| Crystal | Space group | Case | expt. | Functional | Remark | net magnetization [μ_B/atom] |
|---|---|---|---|---|---|---|
| VCs$_2$I$_3$F | Immm | - | - | LDA+U | - | 0.4 |
| Cs2UBr5Cl | I4mm | - | - | r²SCAN+U | - | 0.2 |
| Co$_8$Zr$_3$Mg | R3m | - | - | r2SCAN | - | 0.7 |
| AuPd$_6$Cr | P4/mmm | - | - | r2SCAN | - | 0.0 |
| Hf2SnVO8 | Cmm2 | - | - | WC | - | 0.1 |
| Ta$_4$Hf$_4$Ba$_3$O$_{21}$ | Cmcm | - | - | r2SCAN | - | 0.0 |
| CaCu3Ir4O12 | Im-3 | - | - | r2SCAN | - | 0.0 |
| FeNi | R-3m | - | FeNi (alloy, Fm-3m): saturation moment per atom = 1.64 μB (magnetic induction) | HSE06 | - | 1.9 |
| Al$_4$V$_2$Y | I4/mmm | - | - | r2SCAN | - | 0.0 |
| Pd$_2$Y$_3$Si$_3$ | Cmcm | - | - | r2SCAN | - | 0.0 |
| TiCuTeO$_6$ | C2 | - | - | r2SCAN | - | 0.0 |
| NpAgLi$_2$Cl$_8$ | P-1 | - | - | r²SCAN+U | - | 0.2 |
| CoFe$_3$Ir$_4$Sr$_8$ | R3m | at the lattice parameters of Sr$_8$Ir$_4$CoPt$_3$ | - | r2SCAN | - | 0.7 |
| V$_3$ZnO$_7$ | Pnma | - | - | r²SCAN+U | - | 0.3 |
| Ni$_2$ZnLi$_3$Na$_3$O$_6$ | P31m | - | - | PBEsol | - | 0.3 |
| Hg$_2$SeS | P-4m2 | - | - | r2SCAN | - | 0.0 |
| ScCu$_3$O$_6$ | P2$_1$/c | - | - | r2SCAN | - | 0.0 |
| tetragonal AgCu₂AsTe₄ | I4̄2m | - | - | r²SCANh | - | 0.0 |
| FeNi14Si | P4/mmm | - | - | r2SCAN | - | 0.7 |
| CuLiO$_2$ | P2$_1$/c | - | - | r²SCAN+U | - | 0.0 |
| PtNiCo$_6$ | C2/m | - | - | r2SCAN | - | 1.6 |
| Co$_3$CePu$_4$ | I4/mcm | - | - | PBEsol | doubtful | 2.5 |
| NaBa2CeS4 | P2/m | - | - | r²SCAN+rVV10 | - | 0.1 |
| CdGaSbTe | R3m | - | - | HSE06 | - | 0.0 |